ordered Sr$_{0.5}$Ca$_{0.5}$Sn$_3$ (P$\bar{6}$m2, No. 187)
functional: r2SCAN meta-GGA
R at λ = 450 nm: 66 %
R at λ = 550 nm: 71 %
R at λ = 633 nm: 73 %
R at λ = 650 nm: 73 %

Cs2SeI4 (I4/mmm), +2.4% biaxial strain in the (001) plane
functional: optB88-vdW
energy relative to the unstrained structure: 2.922 meV/atom
average in-plane normal stress (+ tensile, − compressive): 0.375 GPa

Zn$_2$Cu$_2$Ti$_2$Zr (C2/m, No. 12)
functional: r2SCAN meta-GGA
main component V$_{zz}$ of the EFG tensor at Zn: -3.34 ×10²¹ V/m²
Zn quadrupolar asymmetry parameter η$_Q$: 0.22
absolute value of eQV_zz/h at the zinc nucleus: 9.87 MHz
highest Zn NQR frequency: 2.93 MHz

IrCo$_2$Nb$_2$ (P4/mbm, No. 127)
functional: r2SCAN meta-GGA
Re(ε) at 633 nm: 9.2
optical dielectric constant (imaginary part, 633 nm): 28

Hf$_3$YN$_4$ (P6$_3$/mmc, No. 194)
functional: r2SCAN meta-GGA
ΔH$_f$: -1.93 eV atom⁻¹

ZnCuRbSe$_2$ (Cmme, No. 67)
functional: r2SCAN+rVV10
main component V$_{zz}$ of the EFG tensor at Se: 5.82 ×10²¹ V/m²
Se quadrupolar asymmetry parameter η$_Q$: 0.05

Ga$_{0.875}$In$_{0.125}$N/Al$_{0.75}$In$_{0.25}$N heterostructure, (10$\bar{1}$0) orientation, at the in-plane lattice constant of GaN
functional: HSE06 with spin–orbit coupling
remark: this method failed a lab check: barrier for holes
hole barrier from Ga0.875In0.125N into Al0.75In0.25N: 0.417 eV

Mn$_2$NbTi (P4/mmm, No. 123)
functional: r2SCAN meta-GGA
absorption cross section per unit volume of a small sphere in water from 400 to 700 nm: 7.3 μm²/μm³
absorption cross section per unit volume of a small sphere in water from 700 to 1350 nm: 5.0 μm²/μm³

GaMoHf (Imma, No. 74)
functional: PET-MAD-S 1.6 (machine-learned potential)
frequency of the lowest Γ-point optical mode (negative values denote imaginary frequencies): 95.96 cm^-1

C$_2$N$_2$SeS$_2$ (Pnma, No. 62)
functional: r2SCAN+rVV10
V/N: 18.9 Å³/atom
expt.: volume 20.37 Å³/atom (diffraction)

P-4m2 AlInP2(100) [zincblende (110)] on P-4m2 Si3Ge(112) [diamond structure (110)], fit 2
functional: r2SCAN+rVV10
remark: not checked against measurements
hole barrier from AlInP$_2$ into Si$_3$Ge: -0.79 eV
electron barrier from Si$_3$Ge into AlInP$_2$: 0.56 eV

ordered Cd$_{0.8}$Hg$_{0.2}$Se$_{0.2}$Te$_{0.8}$ (I$\bar{4}$, No. 82)
functional: mBJ
average electron effective mass: 0.12 m₀